Simulation summary

| compound | symmetry | system | method | result | experiment |
|---|---|---|---|---|---|
| orthorhombic Sr₂CoGaO₅ | Cmc2₁ | - | r2SCAN+U | mean Bader charge (Sr) 1.60 e; mean Bader charge (Co) 1.58 e; mean Bader charge (Ga) 1.87 e; mean Bader charge (O) -1.33 e | - |
| trigonal Pt₂In₃ | P3̄m1 | -4.5% axial strain in the [0001] direction | optB86b-vdW | density of states within about 0.2 eV of the Fermi level 0.243 states/eV per atom | - |
| ZnNiAlO4 | C2/c | at 300 K | r2SCAN+U | median free path (heat carriers) 130 nm; median speed (heat carriers) 4.2 km/s; median lifetime (heat carriers) 24 ps | - |
| tetragonal Ba₂S | P4/nmm | - | r2SCAN+rVV10 | cohesive energy 4.08 eV/atom; density 3.92 g/cm³ | - |
| rhombohedral Hf₄AuC₂N | R3̄m | - | r2SCAN | states at Fermi level with spin-orbit coupling 0.38 per eV per atom | - |
| rhombohedral Ba₂Cu₆GaSi | R3̄m | - | r2SCAN | formation energy -0.16 eV/atom | - |
| rock-salt TiN | Fm-3m | - | r2SCAN | volume 9.5 Å³/atom | volume = 9.49 Å³/atom (diffraction) |
| orthorhombic ordered YSc₀.₅In₀.₅N₂ | Pmm2 | - | HSE06 | volume 13.3 Å³/atom | - |